DFT results

Task: estimate the HSE06 with spin–orbit coupling result for p-type carriers in Ca2PO3N (Pnma).
Answer: thermopower at room temperature for a doping level of 1e+18 cm⁻³ 585 uV/K, thermopower at room temperature for a doping level of 1e+19 cm⁻³ 388 uV/K, thermopower at room temperature for a doping level of 1e+20 cm⁻³ 194 uV/K and thermopower at room temperature for a doping level of 1e+21 cm⁻³ 56 uV/K

Q: What does r2SCAN give for the Cu-Zn-Ga compound Cu9Zn2Ga (P4/mmm)?
A: The occupation n_4p per Ga atom is 2.9 and the centre of gravity of the occupied Ga 4p states with respect to the Fermi energy is -4.15 eV.

Q: What does r2SCAN+rVV10 give for Ga2GeTe (I-42d)?
A: The magnetization M is 0.00 μ_B/atom.

Q: What does r2SCAN with HSE06 band edges give for silicon(111) with an epitaxial lanthanum oxide overlayer (remark: this method failed its lab check)?
A: The VBO (hole barrier) is 1.81 eV and the CBM of La2O3 above the VBM of Si is 3.54 eV.

Task: estimate the HSE06 result for Cd2HgZnS4 (Cm).
Answer: formation energy -0.68 eV per atom

Q: What does r2SCAN+rVV10 with HSE06 band edges give for ML hafnium disulfide supported on ruthenium(11-20) (remark: the sheet didn't stay whole; this method failed a lab check: a barrier's change between two contacts, against spectra)?
A: The barrier height Φ_Bn is 0.588 eV and the barrier height Φ_Bp is 1.465 eV.

Task: estimate the r2SCAN with spin–orbit coupling result for K4CaU3O12 (Im-3m).
Answer: intrinsic Seebeck coefficient at 900 K 990 uV/K

Q: What does r2SCAN+rVV10 with HSE06 band edges give for a zinc(0001) (P63/mmc) contact to AlInN2(110) (Pmc21) [wurtzite (10-10)] (remark: this method failed a lab check: a barrier's change between two metals on one substrate)?
A: The barrier height Φ_Bn is 0.332 eV and the barrier height Φ_Bp is 2.18 eV.

Experimentally, undoped ZnGeP2 (I-42d) has a band gap of 2.0 eV (single crystal, absorption edge and electroreflectance).
Q: What does B1WC give for Si substituting for P in chalcopyrite ZnGeP2 (I-42d) (1 in 16) (remark: doubtful: the moment doesn't fit the electron count, so bands are partly filled on this k-mesh)?
A: The computed maximum gap around the Fermi energy is 1.032 eV, the computed highest occupied to lowest unoccupied eigenvalue gap is 0.000 eV, the net magnetic moment of the simulation cell (spin only) is 0.749 μ_B and the largest local spin magnetic moment μ_spin is 0.127 μ_B.

Task: estimate the r2SCAN result for barium strontium zirconium oxide (BaSrZrO4) (Pbcm).
Answer: mass density 5.57 g/cm^3, E_hull (compound itself excluded from the hull) 33 meV atom⁻¹ and cohesive energy 6.37 eV per atom

Experimentally, KBiS2 (alloy, Fm-3m) has a band gap of 1.23 eV (diffuse reflectance).
Task: estimate the HSE06 result for potassium bismuth sulfide (KBiS2) (P-3m1).
Answer: computed smallest valence-to-conduction band gap at the same k-point 2.458 eV

Task: estimate the r2SCAN result for barium platinum silicide (BaPt2Si4) (I4/mmm).
Answer: worst-axis ρ_0λ 17.0 ×10⁻¹⁶ Ω m²

Task: estimate the r2SCAN+rVV10 result for I4/mmm HfH2(101) on I41/amd HfSiO4(100).
Answer: smallest cross-interface atomic separation 2.12 Å and interface dipole Δ -0.167 eV

Task: estimate the r2SCAN+rVV10 result for lead(111)/titanium nitride (001).
Answer: work of interfacial separation per unit area 0.940 J/m2, work of adhesion W_ad (at most 2γ_metal) 0.931 J/m2, contact angle (CA) 0 degrees and separation between the metal and substrate slabs 3.02 Å

Q: What does r2SCAN, of the electrons alone, at long wavelengths give for CaCdSiS4 (Ama2)?
A: The birefringence magnitude is 0.207 and the refr. index is 2.270.

Q: What does r2SCAN give for PtAu2Zn7 (P3m1)?
A: The CIE 1976 lightness is 92, the CIELAB a* is -1, the b* is 15 and the metric chroma C*_ab is 15.

Task: estimate the rev-vdW-DF2 result for TeSeO6 (R-3).
Answer: V/N 11.1 Å³/atom

Task: estimate the r2SCAN+rVV10 result for ordered La2Se2.5S0.5 (Immm).
Answer: average electron effective mass 0.50 m₀

Task: estimate the r2SCAN with HSE06 band edges result for magnesium at the yttrium position (Mg_Y) in YAlTeO6 (P-31c) (remark: further charges may be stable).
Answer: (−/0) CTL above the VBM 1.50 eV and (−/0) CTL below the CBM 4.14 eV

Q: What does HSE06 give for BeP2O6 (P21/c)?
A: The computed min. direct gap is 8.24 eV and the computed band gap in the presence of spin-orbit coupling is 8.21 eV.

Task: estimate the r2SCAN+U+rVV10 result for MnSnGeCl6 (P-31c).
Answer: ΔE_hull 52 meV atom⁻¹, mass density 3.28 g/cm^3 and formation energy per atom including spin-orbit coupling -1.166 eV per atom

Q: What does r2SCAN+U give for KNpF4 (Cmmm)?
A: The size of the spin moment per neptunium atom with spin-orbit interaction included is 3.42 μ_B.

Q: What does r2SCAN+rVV10 give for thallium cerium manganese selenide (Tl3CeMn2Se6) (C2/m)?
A: The magnetization M is 0.75 μ_B/atom.

Q: What does r2SCAN give for Hf7ZrO16 (P1)?
A: The Fröhlich electron-phonon coupling parameter for holes is 3.34, the E_b (hole polaron) is 267 meV, the polaron effective mass m_p* (holes) is 4.9 m₀ and the average longitudinal optical (LO) phonon energy is 76 meV.